First-principles data

According to r2SCAN+rVV10, Tl3BiTe in P21/m has a closest Bi–Bi contact distance of 3.09 Å, a NN Tl–Te separation of 3.17 Å and a NN Tl–Bi separation of 3.28 Å. According to r2SCAN meta-GGA, Zr2CuZn6 in P-3m1, No. 164 has a ΔH_f of -0.24 eV/atom. According to DFT (PBEsol), Ga4AlN2As3 in R3m, No. 160 (under biaxial strain of +1% in the (0001) plane, other dimensions fixed) has a lowest zone-centre optic mode frequency (negative when imaginary) of 46.25 1/cm. At the HSE06+SOC level, electrons in Cu2CdSiS4 in I-42m, No. 121 shows a Seebeck coefficient at 600 K and a carrier concentration of 1e+18 cm⁻³ of -396 μV/K, a Seebeck coefficient at 600 K and a carrier concentration of 1e+19 cm⁻³ of -207 μV/K and a Seebeck coefficient at 600 K and a carrier concentration of 1e+20 cm⁻³ of -70 μV/K. According to r2SCAN+rVV10, Mg3ZnSe4 in Pmn21 (temperature: 300) has a phonon thermal conductivity along the c axis at 300 K from r2SCAN Boltzmann transport calculations of 11.87 W m⁻¹ K⁻¹. At the r2SCAN+D3(BJ)-ATM level, C12H12N2Te2 in P-1, No. 2 (at 1.5 GPa) shows an electron band mass of 1.03 m_0. According to r2SCAN+rVV10, CaGa2Si2As2 in R-3m, No. 166 has a lightest principal electron mass of 0.23 m_0, a m*_e along the heaviest axis of 0.79 m_0, an interband spacing to the next-higher band at the electron band edge of 0.31 eV, a minimum energy separation to the next conduction band for states near the CBM of 0.19 eV, a splitting between the spin-up and spin-down conduction band minima of 0.00 eV and a hole effective mass in the lightest direction of 0.07 m_0. At the r2SCAN meta-GGA level, Sr3Al2HfO8 in P-3m1, No. 164 shows an abs(C_Q) for Hf of 720 MHz and a position of the highest-frequency peak in the hafnium NQR spectrum of 154 MHz. According to r2SCAN meta-GGA, La5Ni2Cu in I4/mcm, No. 140 has an abs(C_Q) for Cu of 3.93 MHz and a position of the highest-frequency peak in the copper NQR spectrum of 1.97 MHz. At the PBEsol+SOC level, Rh3Zn2In in P4/mmm, No. 123 shows a calculated bandgap energy of 0.00 eV. At the r2SCAN meta-GGA level, Ag5Au4Zn in P-1 shows a zz component of the Zn electric-field-gradient tensor in its principal axis system of 1.50 ×10²¹ V/m², a η_Q(Zn) of 0.45, an abs(C_Q) for Zn of 4.42 MHz and a position of the highest-frequency peak in the zinc NQR spectrum of 1.28 MHz. According to r2SCAN meta-GGA, ScFe2Ge2 in Pbcm, No. 57 has an energy offset ΔE to the next same-spin valence band of 0.00 eV. At the PET-MAD-S 1.6 (machine-learned potential) level, Al2Se5 in I4/m, No. 87 ((001) plane strained biaxially by -1%) shows a strain energy of 0.683 meV per atom and an average in-plane stress (tensile positive) of -0.446 GPa. At the DFT (PBEsol) level, a (10-10)-oriented Ti6Ga2As surface in P-62m, No. 189 (d_slab = 12.1 Å) shows a density of states within about 0.2 eV of the Fermi energy of 1.136 states/eV per atom. At the HSE06 hybrid DFT level, ordered PbSe0.5Te0.5 in R-3m, No. 166 ((0001) plane strained biaxially by +1.5%) shows a calculated bandgap energy of 0.86 eV. In experiments on unstrained PbSe0.5Te0.5 (alloy, Fm-3m), the band gap is 0.3 eV (300 K, optical gap). According to r2SCAN+rVV10, C18H34B2FeN2 in P-1, No. 2 has a 2p orbital population per N atom (occupied states) of 3.0, a DOS-weighted average of E − E_VBM over occupied N 2p states of -6.94 eV, a 1s orbital population per H atom (occupied states) of 0.7, a DOS-weighted average of E − E_VBM over occupied H 1s states of -6.25 eV, a 3d orbital population per Fe atom (occupied states) of 6.7 and a DOS-weighted average of E − E_VBM over occupied Fe 3d states of -0.59 eV.